## Fe2Co in Cmcm, orthorhombic
GGA-PBEsol results
atomic volume: 11.0 Å^3/atom

## V2Ni5Pt2 in P-1
r2SCAN meta-GGA results
magnetization M: 0.00 μB/atom

## AuCu3-type HoGa3
r2SCAN meta-GGA results
atomic volume: 18.7 Å^3/atom
observed: volume 18.87 Å³/atom (diffraction)

## Ta2SiC in P6_3/mmc, hexagonal
HLE17 results
calculated electronic band gap: 0.00 eV

## Ba4Ge2O in P2_1/m, monoclinic
r2SCAN meta-GGA results
unit-cell parameter a: 7.909 Å
b-axis lattice constant: 7.436 Å
unit cell dimension c: 8.541 Å

## M-type LuTaO4, at a temperature of 600 K
r2SCAN meta-GGA results
phononic part of the thermal conductivity: 3.1 W m-1 K-1
lattice thermal conductivity without isotope scattering: 3.1 W m-1 K-1
κ_L at 100 nm grain size: 2.7 W m-1 K-1
lattice thermal diffusivity (D_lat): 0.97 mm²/s
ρc_v: 3.23 MJ/(m³ K)
heat-capacity-weighted mean anharmonic linewidth relative to frequency (%): 4.9

## double perovskite Ba2InSbO6, substitutional K on the Ba site
r²SCAN with HSE06 band edges results
remark: further charges may be stable
no-phonon line energy for electron trapping by the defect in charge state 0: 2.04 eV
Franck–Condon shift for electron capture at charge 0: 0.90 eV
mean phonon energy E_ph for capture of an electron by the 0 charge state: 49 meV
HR factor S, lower limit (e⁻ capture, charge state 0): 18.5
classical NMP barrier (e⁻ capture, initial charge state 0): 0.37 eV
photoluminescence peak energy for radiative recombination of a conduction-band electron with the defect in charge state 0: 1.15 eV

## Bi2Mg4O9 in P-3c1, trigonal, substitutional Li on the Mg site, 4d site at fractional coordinates 1/3, 2/3, 0.31, in equilibrium with the competing phases the host would decompose into
r²SCAN with HSE06 band edges results
charge-state +2 formation energy (E_F at the VB maximum): 0.43 eV
charge-state 0 formation energy (E_F at the VB maximum): 1.70 eV
charge-state -1 formation energy (E_F at the VB maximum): 2.79 eV

## CrB-type SrGe
r2SCAN meta-GGA results
Sr-site V_zz: -1.88 ×10²¹ V/m²
Sr quadrupolar asymmetry parameter η_Q: 0.65
magnitude of e²qQ/h at the Sr site: 13.9 MHz
maximum strontium nuclear quadrupole resonance (NQR) frequency: 2.23 MHz
Ge-site V_zz: -12.7 ×10²¹ V/m²
Ge quadrupolar asymmetry parameter η_Q: 0.68

## BaBPO5 in P3221, K on Ba's site, in the growth that favours it most
r²SCAN with HSE06 band edges results
remark: further charges may be stable
formation energy for E_F in the middle of the band gap: -1.15 eV

## FeGeOTe in P212121
r2SCAN meta-GGA results
magnetization M: 0.00 μB/atom

## ZrGeTeSe3 in Cmc2_1, orthorhombic
r²SCAN + spin-orbit coupling results
remark: The undoped crystal's own electrons and holes change the coefficient by 10 μV/K or more up to 10¹⁸ per cm³ at 600 K and up to 10¹⁹ at 900 K, and the second set's often at heavier doping and lower temperature too. Those values hang on the gap, and on giving electrons and holes the same relaxation time. r2SCAN usually makes a gap too narrow. HSE06 gives these bands a gap of 0.86 eV
undoped electrical conductivity over relaxation time along the a axis at 300 K: 3.6e-05 ×10¹⁸ per Ω m s
undoped electrical conductivity over relaxation time along the a axis at 600 K: 0.024 ×10¹⁸ per Ω m s
undoped electrical conductivity over relaxation time along the a axis at 900 K: 0.28 ×10¹⁸ per Ω m s
relaxation-time-normalized electrical conductivity of the undoped crystal parallel to the b axis at 300 K: 2.8e-05 ×10¹⁸ per Ω m s
relaxation-time-normalized electrical conductivity of the undoped crystal parallel to the b axis at 600 K: 0.016 ×10¹⁸ per Ω m s
relaxation-time-normalized electrical conductivity of the undoped crystal parallel to the b axis at 900 K: 0.16 ×10¹⁸ per Ω m s

## Cd3SSe2 in P3m1, trigonal
r²SCAN+D3(BJ)-ATM results
E_f: -0.77 eV/atom

## SmSF in P4/nmm, tetragonal
r2SCAN meta-GGA results
Sm 5d electron count per atom (filled states): 1.5
centroid of the occupied Sm 5d PDOS (E_VBM = 0): -3.76 eV
S 3p electron count per atom (filled states): 4.7
centroid of the occupied S 3p PDOS (E_VBM = 0): -1.70 eV
F 2p electron count per atom (filled states): 5.6
centroid of the occupied F 2p PDOS (E_VBM = 0): -5.68 eV

## Cs2SrPb2Se4 in C2/m, monoclinic, -1.5% biaxial strain parallel to (001)
r2SCAN meta-GGA results
ε_s: 11.0

## Sc6Bi5Te(010) surface in C2/m, monoclinic, terminated by Sc2Bi2 over Sc2BiTe
r²SCAN+rVV10 results
γ_surf: 1.18 J m-2

## Al0.25Ga0.75N/GaN(0001) heterostructure with an interfacial N atom replaced by S, 2.85 × 10¹⁴ atoms per square centimeter
HSE06 hybrid DFT results
site energy when replacing nitrogen in the interior of GaN, with the main interface site taken as zero: 0.03 eV
ΔE vs. main interface site (N site, GaN atomic layer 4): 0.00 eV
energy on the N site in the first atomic layer of Al0.25Ga0.75N relative to the main interface site: -0.02 eV
site energy when replacing nitrogen in the interior of Al0.25Ga0.75N, with the main interface site taken as zero: 0.12 eV

## CdGeAsP in Cc, O on P's site
r²SCAN with HSE06 band edges results
ZPL for capture of a valence-band hole (initial charge state 0): 0.52 eV
reorganisation energy λ for hole capture by a centre of charge 0: 0.40 eV
average phonon energy for hole capture in charge state 0: 16 meV
Huang–Rhys factor S (lower bound, hole capture, q = 0): 24.6
classical hole capture barrier (q = 0): 0.01 eV

## C12H28O4P2Se4 in P-1, triclinic
r²SCAN+rVV10 shifted to the HSE06 gap results
index of refraction at 49° to the b-axis for a wavelength of 589 nm: 1.67
refractive index at 589 nm nearly normal to the bc plane: 1.72
refractive index (589 nm, 41° from c): 2.14

## AlN in P4_2/mnm, tetragonal, Al monovacancy
HSE06 hybrid DFT results
(2-/3-) charge transition level above the VBM: 3.08 eV
(2-/3-) charge transition level below the CBM: 2.12 eV

## DyTiO3Cl in C2/m, monoclinic, at a temperature of 300 K
r2SCAN meta-GGA results
κ_L along a: 3.7 W m-1 K-1
κ_L,b: 5.7 W m-1 K-1
κ_ph ∥ c: 2.3 W m-1 K-1

## ordered Hf0.25Zr0.75O2 in P1, triclinic
r2SCAN meta-GGA results
square root of the a-axis mean-square displacement of O at 298 K: 0.070 Å
r.m.s. amplitude of vibration of oxygen parallel to the b axis at 298 K: 0.073 Å
root-mean-square displacement of oxygen along the c axis at 298 K: 0.069 Å

## Au2Sb3 in P6_3/mmc, hexagonal
HISS results
calculated electronic band gap: 0.00 eV

## La2Ir5Si4 in Fmmm, 193Ir Mössbauer spectrum
r2SCAN meta-GGA results
site-averaged isomer shift δ_IS (rel. to Ir metal): 0.12 mm/s